crystal & symmetry & system & theory & mean lattice thermal conductivity in r2SCAN with dispersion forces at 300 K [W/(m K)] & lattice thermal conductivity in its worst direction at 300 K by the Boltzmann equation in r2SCAN [W/(m K)] & ratio of the best direction's lattice thermal conductivity to the worst's at 300 K by the Boltzmann equation in r2SCAN & mean width of the phonons, as a share of their frequency, at 300 K by the Boltzmann equation in r2SCAN [%] & share of the lattice thermal conductivity that is tunnelling between modes at 300 K by the Boltzmann equation in r2SCAN [%] & experimental value \\
\hline
In2SbP & P-4m2, tetragonal & temperature: 300 & Boltzmann equation in r2SCAN+rVV10 & 9.27 & 6.87 & 1.52 & 0.91 & 0.54 & - \\
MgHgTe2 & I-42d, tetragonal & temperature: 300 & Boltzmann equation in r2SCAN+rVV10 & 0.70 & 0.69 & 1.05 & 5.00 & 12.00 & - \\
TlCu3In6GeSe13 & R3 & temperature: 300 & Boltzmann equation in r2SCAN+rVV10 & 0.30 & 0.29 & 1.09 & 5.60 & 56.00 & - \\
ZnBeS2 & I-42d & temperature: 300 & Boltzmann equation in r2SCAN+rVV10 & 22.4 & 22.04 & 1.02 & 0.60 & 0.56 & - \\
1T-SnSe2 & P-3m1 & temperature: 300 & Boltzmann equation in r2SCAN+rVV10 & 6.97 & 1.53 & 6.35 & 1.54 & 1.07 & thermal conductivity = 6.9 W/(m K) (single crystal, in the basal plane, 300 K, laser flash) \\
Cs3BiTe3 & P213, cubic & temperature: 300 & Boltzmann equation in r2SCAN+rVV10 & 0.18 & 0.18 & 1.00 & 5.60 & 47.00 & - \\
Ge10Se3 & Im-3, cubic & temperature: 300 & Boltzmann equation in r2SCAN+rVV10 & 5 & 5.05 & 1.00 & 0.93 & 3.27 & - \\